First-principles data

[PBEsol] GaAl2As3 (space group I-4m2, No. 119): theoretical electronic band gap = 1.2 eV
[r²SCAN+U] CaCo2O4 (space group Pmmn, No. 59): theoretical electronic band gap = 2.7 eV
[GW (G0W0 from r²SCAN)] CsLuZn3Se5 (space group R3m, No. 160): theoretical electronic band gap = 3.0 eV
[PBEsol] zincblende MgSe: theoretical electronic band gap = 2.5 eV [lab value: band gap = 4.0 eV (zincblende)]
[PBEsol+SOC] CsCl-type ScIr: theoretical electronic band gap = 0.0 eV
[HSE06] Cs2AgSbBr6 (space group P-3m1, No. 164): theoretical electronic band gap = 3.0 eV [lab value: Cs2AgSbBr6 (double perovskite, Fm-3m): band gap = 1.64 eV (indirect)]
[r²SCANh] NaRhGeO4 (space group P-6, No. 174): theoretical electronic band gap = 3.2 eV
[r2SCAN] NbRuRhGa (space group P4mm, No. 99): theoretical electronic band gap = 0.0 eV
[HSE06] CaGa2As2 (space group R-3m): theoretical electronic band gap = 0.4 eV
[GW (G0W0 from r²SCAN)] Rb3GeS3 (space group C2/m, No. 12), start: r²SCAN: theoretical electronic band gap = 4.3 eV
[DD-r²SCANH with spin-orbit coupling] LiSbS2 (space group Cmc21, No. 36): theoretical electronic band gap = 2.0 eV
[r²SCAN+U] MnWO4 (space group Cmcm, No. 63): theoretical electronic band gap = 3.7 eV
[HSE06] double perovskite Cs2AgInBr6 (space group Fm-3m): theoretical electronic band gap = 1.4 eV [lab value: optical gap = 2.36 eV (powder, diffuse reflectance)]
[LDA] RuRh (space group P4/mmm): theoretical electronic band gap = 0.0 eV
[PBEsol] KAlSi (space group F-43m, No. 216): theoretical electronic band gap = 0.3 eV
[r2SCAN] BaOs4B4 (space group P42/n, No. 86): theoretical electronic band gap = 0.0 eV
[HSE06@PBE] ordered MgGe0.5Si0.5O3 (space group R3, No. 146), -1% equibiaxial strain in (0001): theoretical electronic band gap = 6.8 eV
[evGW0] CsAu (space group Pm-3m): theoretical electronic band gap = 2.3 eV [lab value: optical gap = 2.6 eV (optical absorption)]
[HSE06@PBE] Al4GeO8 (space group C2/m, No. 12), (001) facet, film 15.2 angstroms in thickness: theoretical electronic band gap = 3.6 eV
[HSE06] TiTaO4I (space group Pmm2): theoretical electronic band gap = 0.9 eV
[r2SCAN] PdSiS (space group Pca21, No. 29): theoretical electronic band gap = 0.6 eV
[HSE06] NaPtAs (space group P213, No. 198): theoretical electronic band gap = 0.0 eV
[rVV10] Si2CGe (space group P-6m2), at 2 GPa: theoretical electronic band gap = 0.0 eV
[HSE06] BeMn2O4 (space group Pnma, No. 62): theoretical electronic band gap = 2.0 eV
[HSE06] RhTaO4 (space group Imma): theoretical electronic band gap = 2.2 eV
[LDA] SrCd2Si2 (space group I4/mmm), on the lattice of SrCd2Ge2: theoretical electronic band gap = 0.0 eV
[r2SCAN] CaPt6B3 (space group P-6m2, No. 187): theoretical electronic band gap = 0.0 eV
[HSE06] ordered Ba0.5Sr0.5HfO3 (space group Pmc21, No. 26): theoretical electronic band gap = 5.5 eV
[HSE06@PBE] B1 SrS, at 8 GPa: theoretical electronic band gap = 3.2 eV [lab value: SrS (Fm-3m) at ambient pressure: band gap = 4.1 eV (298 K)]
[PBEsol] ZnIn2Se4 (space group I-4), +2.25% biaxial strain in the (001) plane, other dimensions held: theoretical electronic band gap = 0.9 eV [lab value: unstrained ZnIn2Se4 (defect chalcopyrite, I-4): band gap = 1.82 eV (298 K)]
[HSEsol] Cs3Sb2I6Cl3 (space group C2/c, No. 15): theoretical electronic band gap = 2.2 eV
[PBE+rVV10L] ordered In0.5Al0.5N (space group P-6m2, No. 187), at 4 GPa: theoretical electronic band gap = 0.8 eV [lab value: In0.5Al0.5N (alloy, wurtzite, P63mc): optical gap = 2.56 eV (film, sputtered on sapphire, degenerate n-type 10^20-10^21 cm-3, Burstein-Moss shifted)]